Simulation summary

D022 niobium trialuminide (space group No. 139), external pressure of 10 GPa / DFT-PBEsol (remark: doubtful) / electron-phonon resistivity at 300 K 15 micro-ohm cm
ZrCdIn$_{2}$ (space group No. 123) / DFT-PBEsol / electron-phonon resistivity at 300 K 9 micro-ohm cm
Rb (rubidium) (space group No. 229) / DFT-r2SCAN / electron-phonon resistivity at 300 K 5 micro-ohm cm [experiment: resistivity 12.5 μΩ cm (bcc, 293 K)]
Hf3MoN4 (space group P-6m2), on the lattice of Nb3MoN4 / DFT-PBEsol / electron-phonon resistivity at 300 K 64 micro-ohm cm
YCoC$_{2}$ (space group No. 38) / DFT-PBEsol / electron-phonon resistivity at 300 K 47 micro-ohm cm
hcp yttrium (space group No. 194), -1.5% equibiaxial strain in (11-20) / DFT-r2SCAN / electron-phonon resistivity at 300 K 58 micro-ohm cm [experiment: unstrained Y (P63/mmc): resistivity 59.6 μΩ cm (polycrystal, 295 K, handbook value)]
Nb$_{2}$AsP (space group No. 187) / DFT-PBEsol / electron-phonon resistivity at 300 K 23 micro-ohm cm
TaW3 (space group Cmmm) / DFT-PBEsol / electron-phonon resistivity at 300 K 5 micro-ohm cm
Zr2CN (space group P4/mmm), 1 + 1 superlattice / DFT-r2SCAN / electron-phonon resistivity at 300 K 15 micro-ohm cm
WC-type molybdenum phosphide, uniaxial [0001] strain of -0.8% / DFT-PBEsol / electron-phonon resistivity at 300 K 10 micro-ohm cm
NaAlSi (space group P4/nmm), +1% biaxial strain in the (001) plane / DFT-PBEsol (remark: doubtful) / electron-phonon resistivity at 300 K 92 micro-ohm cm [experiment: unstrained NaAlSi (anti-PbFCl type, tetragonal, P4/nmm): resistivity 900 μΩ cm (single crystal, in the basal plane, 300 K, four-terminal resistivity)]
InP$_{3}$ (indium triphosphide) (space group No. 166) / DFT-PBEsol (remark: doubtful) / electron-phonon resistivity at 300 K 66 micro-ohm cm
fluorite-type CoSi2 (space group Fm-3m) / DFT-r2SCAN / electron-phonon resistivity at 300 K 9 micro-ohm cm [experiment: resistivity 15 μΩ cm (single crystal, 298 K, high residual resistivity from defects)]
Hf$_{2}$Ni (space group No. 140) / DFT-PBEsol / electron-phonon resistivity at 300 K 114 micro-ohm cm
NiAs-type PtSn, -3.6% (0001) biaxial strain, out-of-plane dimension fixed / DFT-PBEsol / electron-phonon resistivity at 300 K 8 micro-ohm cm
B2 PdCu (space group No. 221), -1.2% equibiaxial strain in (001) / DFT-PBEsol / electron-phonon resistivity at 300 K 4 micro-ohm cm [experiment: unstrained PdCu (Pm-3m): resistivity 5.48 μΩ cm (polycrystal, 295 K, resistometry)]